compound  space group  system  theory  remark  result  expt.
wurtz-stannite Cu2MgSiSe4  -  point defect V_Si, in the growth that favours it most  r2SCAN with HSE06 band edges  further charges may be stable  defect formation energy at the valence band maximum (q = +2) 2.64 eV; defect formation energy at the valence band maximum (q = +1) 2.92 eV; defect formation energy at the valence band maximum (q = -2) 4.97 eV; defect formation energy at the valence band maximum (q = -3) 6.78 eV; defect formation energy at the valence band maximum (q = -4) 9.07 eV  -
rhombohedral Cu2CoTi3S8  R-3m  -  r²SCAN  -  bulk modulus 100 GPa  -
trigonal ZrNbB2S  P3m1  -  r²SCAN  -  cell volume per atom 12.5 Å³/atom  -
tetragonal CrNbF6  I4/mmm  -  r2SCAN+U  -  largest spin magnetic moment in an atom-centered sphere 3.11 μB  -
triclinic Nb3W2Mo2  P-1  -  r²SCAN  metallic, and in good metals electrons carry most of the heat  Pugh's ductility index (B/G) 2.70; speed of sound (longitudinal) 5.48 km s⁻¹; transverse elastic wave velocity v_t 2.73 km s⁻¹; mean sound velocity v_m 3.06 km s⁻¹; Debye temperature (Θ_D) 357 K; κ_min 0.94 W/(m·K)  -
rhombohedral Bi8Se3  R-3m  -  r2SCAN+rVV10  -  bulk modulus 37 GPa  -
monoclinic NaNd2OsO6  P2_1/c  -  r²SCAN  -  bulk modulus 126 GPa  -
La2Mg7  R-3m  -  r²SCAN  -  reflectance (λ = 450 nm) 57 %; reflectance (λ = 550 nm) 65 %; reflectance (λ = 633 nm) 68 %; reflectance (λ = 650 nm) 68 %  -
ZnTe  -  -  r²SCAN  -  bulk modulus 50 GPa  bulk modulus 51 GPa
α-TiNBr  -  -  r2SCAN+rVV10  -  unsigned quadrupole coupling constant (QCC) of N 0.230 MHz; highest ν_NQR(N) 0.198 MHz; principal EFG component V_zz at the Br site -13.4 ×10²¹ V/m²; bromine electric field gradient (EFG) asymmetry parameter 0.04; unsigned quadrupole coupling constant (QCC) of Br 100 MHz; highest ν_NQR(Br) 50.1 MHz  -
orthorhombic BaCuInSe3  Cmcm  -  r2SCAN+rVV10  -  cell volume per atom 24.5 Å³/atom  -
orthorhombic CsKAsP2  Fmmm  -  r2SCAN+rVV10 shifted to the HSE06 gap  -  long-wavelength index of refraction 2.64; ε_inf 6.95; real refractive index (589 nm) 2.75; Δn (long-wavelength limit) 0.741; birefringence Δn at 589 nm 1.695; direct optical absorption onset E_onset at 1 μm⁻¹ 1.61 eV  -
monoclinic CePt2In2  P2_1/m  -  r²SCAN  -  average Ce Bader charge 1.56 e; average Pt Bader charge -1.22 e; average In Bader charge 0.44 e  -
hexagonal Ca3Rh(CN)3  P6_3/m  -  r²SCAN  -  Ca-projected mean phonon frequency 175 cm-1; Rh-projected mean phonon frequency 188 cm-1; C-projected mean phonon frequency 701 cm-1; N-projected mean phonon frequency 509 cm-1  -
monoclinic In2O3  C2/m  -  DD-RSH-CAM  -  calculated band-gap energy 3.60 eV  In2O3 (cubic bixbyite, Ia-3): band gap 2.9 eV
orthorhombic Sr5Al2As6  Pbam  -  r2SCAN+rVV10  -  Pugh's ductility index (B/G) 1.42; speed of sound (longitudinal) 4.66 km s⁻¹; transverse elastic wave velocity v_t 2.81 km s⁻¹; mean sound velocity v_m 3.11 km s⁻¹; Debye temperature (Θ_D) 309 K; κ_min 0.64 W/(m·K)  -
Au8InAl2  C2/m  -  r²SCAN  -  unscreened intraband plasma energy 6.41 eV; minimum Drude plasma frequency over polarization directions 5.84 eV; localised surface plasmon Q factor (−ε_1/ε_2) for 633 nm light 1.0; solar absorptance of an opaque sample 25 %; luminous transmittance of a 10 nm thick film 25 %; hyperbolic bandwidth 0.00 eV  -
orthorhombic Pd6Au5Zn  Cmmm  -  r²SCAN  -  average Pd Bader charge 0.02 e; average Au Bader charge -0.14 e; average Zn Bader charge 0.59 e  -
monoclinic CrAsSe4  C2/m  -  r2SCAN+rVV10  metallic, and in good metals electrons carry most of the heat  Pugh's ductility index (B/G) 2.29; speed of sound (longitudinal) 3.21 km s⁻¹; transverse elastic wave velocity v_t 1.69 km s⁻¹; mean sound velocity v_m 1.88 km s⁻¹; Debye temperature (Θ_D) 201 K; κ_min 0.47 W/(m·K)  -
rhombohedral ordered Al0.5Ga0.5  R-3m  point defect H_i^0, under -1.5% of biaxial strain in the (0001) plane ({111} on the underlying cubic axes), 32-atom cell  PBEsol  -  largest atomic shift in the host crystal 0.214 angstrom  -
rhombohedral ordered Ge0.5Si0.5C  R3m  -  PBEsol on HSE06 bands + SOC  doubtful  directionally averaged electron mobility at room temperature 888.0 cm²/(V s); μ_e in the basal plane at room temperature 786.5 cm²/(V s); electron mobility (∥ c, 300 K) 1091 cm²/(V s); one-third of the trace of the hole mobility tensor at room temperature 325.7 cm²/(V s); hole drift mobility μ_p (⊥ c, T = 300 K) 463.0 cm²/(V s); hole mobility along the c axis at room temperature 51.15 cm²/(V s)  -
tetragonal Bi3O4At  P4/mmm  -  r²SCAN  -  conduction-band effective mass 0.17 m_e  -
triclinic Ba2MgV2Si4O14  P1  -  r2SCAN+U  -  valence-band separation E_v1 − E_v2 within the VBM spin channel 0.44 eV; energy separation between the spin-up and spin-down valence-band maxima 2.65 eV  -
tetragonal SrNb2O3  I4/mmm  -  r²SCAN  -  bulk modulus 172 GPa  -